PbTlCd2Eu4 (P4/mmm) was studied in DFT-r2SCAN, where its formation energy per atom equals -0.54 eV atom⁻¹. Within PET-OMAD-S (machine-learned potential), NbTi3N4 (I4/mmm) is found to have a formation energy per atom of -1.77 eV atom⁻¹. Within PET-MAD-S 1.6 (machine-learned potential), Ti4Si3Ge (Cmmm) is found to have a formation energy per atom of -0.52 eV atom⁻¹. AcLaTl2Se4 (P2/m) was studied in r2SCAN+rVV10, where its formation energy per atom equals -1.64 eV atom⁻¹. Within DFT-r2SCAN, Zn3AuBa (I4mm) is found to have a formation energy per atom of -0.37 eV atom⁻¹. HfTi6SiC4 (P-6m2) was studied in PET-MAD-S 1.6 (machine-learned potential), where its formation energy per atom equals -0.86 eV atom⁻¹. CdTl2GeO4 (Pmn21) was studied in r2SCAN+rVV10, where its formation energy per atom equals -1.33 eV atom⁻¹. Ta4Li3RbO12 (Im-3) was studied in DFT-r2SCAN, where its formation energy per atom equals -2.86 eV atom⁻¹. Within DFT-r2SCAN, TiHf2B6 (P6/mmm) is found to have a formation energy per atom of -1.07 eV atom⁻¹. Sc4P3S (Cmmm) was studied in SevenNet-l3i5 (machine-learned potential), where its formation energy per atom equals -1.65 eV atom⁻¹. Within r2SCAN+U, CrBa3O6 (Cmc21) is found to have a formation energy per atom of -2.62 eV atom⁻¹. C8H14Cu2N6O5 (C2/c) was studied in r2SCAN+rVV10, where its formation energy per atom equals -0.39 eV atom⁻¹. MgCa3C4N8 (R-3m) was studied in DFT-r2SCAN, where its formation energy per atom equals -0.96 eV atom⁻¹. Within AM05, PbHgCu2Se2Te2 (Fmm2) (remark: doubtful: it includes the strain energy of another functional's geometry) is found to have a formation energy per atom of -0.13 eV atom⁻¹. Within r2SCAN+rVV10, Sn2PaTl3S6 (C2/m) is found to have a formation energy per atom of -0.90 eV atom⁻¹. InPd2Zn (Fm-3m) was studied in LAK, where its formation energy per atom equals -0.50 eV atom⁻¹. Au2Ho (I4/mmm) was studied in revPBE+D3, where its formation energy per atom equals -0.86 eV atom⁻¹. ZnCu2Se3 (Cc) was studied in DFT-r2SCAN, where its formation energy per atom equals -0.38 eV atom⁻¹. Within DFT-r2SCAN, LiBa4Ga5Se12 (P-421c) is found to have a formation energy per atom of -1.44 eV atom⁻¹. Within r2SCAN+rVV10, MgTlRbCl6 (P312) is found to have a formation energy per atom of -1.69 eV atom⁻¹. Within r2SCAN+rVV10, TaSeS (P3m1) is found to have a formation energy per atom of -1.04 eV atom⁻¹. Ba8Sb2Te2S3 (C2/m) was studied in r2SCAN+rVV10, where its formation energy per atom equals -1.81 eV atom⁻¹. Within SOGGA, Co2Fe3Rh2Ir (Fmmm) (remark: doubtful: it includes the strain energy of another functional's geometry) is found to have a formation energy per atom of 0.03 eV atom⁻¹. Zn4AgRh3 (P4/mmm) was studied in DFT-r2SCAN, where its formation energy per atom equals -0.37 eV atom⁻¹. Within DFT-r2SCAN, Ti3ZrSb2P2 (P3m1) is found to have a formation energy per atom of -1.07 eV atom⁻¹. VTi3CN3 (R3m) was studied in DFT (LDA) (remark: doubtful: it includes the strain energy of another functional's geometry), where its formation energy per atom equals -1.74 eV atom⁻¹. Within DFT-r2SCAN, CO2 (P42/mnm) (initially P42/mnm) (remark: doubtful: it includes the strain energy of another functional's geometry) is found to have a formation energy per atom of -1.39 eV atom⁻¹. Al3AuHf3Si2 (P-62m) was studied in rVV10, where its formation energy per atom equals -0.44 eV atom⁻¹. Within HSEsol, jalpaite (CuAg3S2) is found to have a formation energy per atom of -0.15 eV atom⁻¹. In the lab, TiCoO3 (R-3) shows a formation enthalpy of -1208 kJ/mol (298 K, Kubaschewski's thermochemical tables). TiCoO3 (Pnma) was studied in DFT-r2SCAN, where its formation energy per atom equals -2.44 eV atom⁻¹. Within DFT-r2SCAN, GeTa2O6 (Cc) is found to have a formation energy per atom of -2.69 eV atom⁻¹. Experimentally, Y2O3 (Ia-3) has a formation enthalpy of -1905 kJ/mol (cubic, 298 K). C-type Y2O3 was studied in DFT-r2SCAN, where its formation energy per atom equals -3.88 eV atom⁻¹.